Calculated properties

crystal & symmetry & functional & T_D [K] & experiment \\
\hline
C2 Co1 Lu1 & Amm2 & HSEsol & 508 & Debye temperature = 444 K (orthorhombic CeNiC2-type, calorimetric, low temperature specific heat) \\